First-principles data

| Compound | Space group | Case | Functional | Remark | Result | lab value |
|---|---|---|---|---|---|---|
| ThTcAl | Pnma, orthorhombic | - | r2SCAN | - | Tc quadrupolar coupling constant CQ (absolute value) 23.2 MHz; Tc NQR frequency ν_NQR (highest line) 3.83 MHz; main component Vzz of the EFG tensor at Al 2.20 ×10²¹ V/m²; quadrupole asymmetry parameter for aluminum 0.41; Al quadrupolar coupling constant CQ (absolute value) 7.82 MHz; Al NQR frequency ν_NQR (highest line) 2.27 MHz | - |
| α-LaB3O6 | - | O_{i} center | HSE06 | further charges may be stable | (0/2-) defect level above the top of the valence band 2.21 eV; (0/2-) defect level below the bottom of the conduction band 5.18 eV | - |
| Sr4Pt3Si | Pmm2 | - | r2SCAN | - | nearest-neighbour Pt–Si distance 2.38 angstrom; shortest Pt–Pt distance 2.74 angstrom; nearest-neighbour Sr–Pt distance 3.09 angstrom | - |
| aragonite-type BaCO3 | - | Y_{Ba} center | r2SCAN with HSE06 band edges | - | no. of unpaired electrons for defect charge +1 0.00; no. of unpaired electrons for defect charge 0 1; no. of unpaired electrons for defect charge -1 0.00 | - |
| Fe4Pt5Au | P4/mmm | - | r2SCAN | - | elastic modulus c11 349 GPa; elastic modulus c12 111 GPa; elastic modulus c13 172 GPa; elastic modulus c33 284 GPa; elastic modulus c44 69.4 GPa; elastic modulus c66 39.3 GPa | - |
| C13H10CrO5 | P-1 | - | r2SCAN+rVV10 | - | energy above the convex hull 311 meV atom⁻¹; cohesive energy per atom 5.21 eV atom⁻¹; density ρ 1.72 g/cm³ | - |
| P63/mmc BN(0001) on R-3m LiCoO2(0001) | - | - | r2SCAN+rVV10 with HSE06 band edges | - | Ev(film) - Ev(substrate) -2.12 eV; Ec(film) - Ec(substrate) -0.852 eV | - |
| Sr3P2S8 | R-3c, rhombohedral | - | r2SCAN+rVV10 | - | bulk modulus K 32 GPa | - |
| amorphous Zr0.53Hf0.47O2 | - | - | r2SCAN | a learned potential made the glass | static relative permittivity 20.987 | - |
| Hf2ZnSi | P2_1/m, monoclinic | - | r2SCAN | - | mean atomic volume 18 A^3/atom | - |
| LaPt2CuZn | I-4m2, tetragonal | - | r2SCAN | - | La 5d orbital occupancy per atom 2.1; occupied La 5d band centre relative to EF -3.13 eV; La 4f orbital occupancy per atom 0.2; occupied La 4f band centre relative to EF -2.52 eV; Pt 5d orbital occupancy per atom 9.1; occupied Pt 5d band centre relative to EF -3.40 eV | - |
| AgGaO2 | I-42d, tetragonal | - | r2SCAN | - | shear elastic modulus 14.8 GPa; modulus of elasticity 42.6 GPa; Poisson's ratio 0.44; density ρ 6.43 g/cm³; bulk modulus under hydrostatic loading 110 GPa; A^U 1.5 | AgGaO2 (delafossite, R-3m): bulk modulus = 172 GPa (powder, high-pressure X-ray diffraction) |
| KIn3Cl6 | P2_1/c, monoclinic | - | HSE06 | - | theoretical direct band gap 3.64 eV; theoretical band gap including spin-orbit coupling 3.53 eV | - |
| amorphous ZrAlHfOxNy (Zr:Al:Hf = 48:31:21, O:N = 71:29) | - | - | r2SCAN+rVV10 | a learned potential made the glass; this method failed its lab check; its conductivities tend to be low | κAF(100 K) 0.426 W/m·K; κAF(150 K) 0.618 W/m·K; κAF(200 K) 0.765 W/m·K; κAF(250 K) 0.872 W/m·K; κAF(400 K) 1.05 W/m·K; κAF(500 K) 1.10 W/m·K | - |
| MgInGaTe4 | I-4, tetragonal | - | r2SCAN | - | density ρ 4.90 g/cm³; energy above the convex hull of competing phases 3 meV atom⁻¹; cohesive energy per atom 2.91 eV atom⁻¹ | - |
| Ta6FeIn | Pm-3 | - | r2SCAN | - | absolute local spin moment on Fe including SOC 2.52 μB | - |
| ZnSe(100)/AlInN2(100) [wurtzite (11-20)] | - | - | r2SCAN+rVV10 | - | interface separation energy 1.60 J m⁻²; shortest film–substrate distance 1.92 angstrom; interface dipole (ID) 0.110 eV | - |
| ZnGaAlTe4 | I-4, tetragonal | - | r2SCAN+rVV10 | - | ratio of bulk modulus to shear modulus 1.63; longitudinal acoustic velocity 3.59 km s⁻¹; sound velocity vT (shear mode) 2.09 km s⁻¹; vm 2.32 km s⁻¹; T_Debye 221 K; κph,min 0.45 W/m·K | - |
| Ca2GeP2 | P2_1/c, monoclinic | - | r2SCAN | - | main component Vzz of the EFG tensor at Ge 13.5 ×10²¹ V/m²; quadrupole asymmetry parameter for germanium 0.45; Ge quadrupolar coupling constant CQ (absolute value) 63.7 MHz; Ge NQR frequency ν_NQR (highest line) 10.4 MHz | - |
| Tl2TeI6 | P2_1/c, monoclinic | - | B3LYP | it relaxed far from the starting structure | theoretical direct band gap 2.92 eV | optical gap = 1.47 eV (optical) |
| TaFe2Ni | P4/mmm | - | r2SCAN | - | ρλ product along the least favorable axis 14.0 ×10⁻¹⁶ Ω m²; spin polarisation of the current -53 % | - |
| ullmannite-type IrSbSe | - | As_{Se} center, in the growth that favours it most | r2SCAN with HSE06 band edges | - | formation energy at the VBM for charge state 0 1.27 eV; formation energy at the VBM for charge state -1 1.28 eV | - |
| SrYCoO4 | Aem2, orthorhombic | - | r2SCAN+U | - | E_f -2.7 eV atom⁻¹ | - |
| Zr4TiZn | P4/mmm, tetragonal | - | r2SCAN | - | elastic modulus c11 134 GPa; elastic modulus c12 79.4 GPa; elastic modulus c13 81.8 GPa; elastic modulus c33 119 GPa; elastic modulus c44 57.5 GPa; elastic modulus c66 31.4 GPa | - |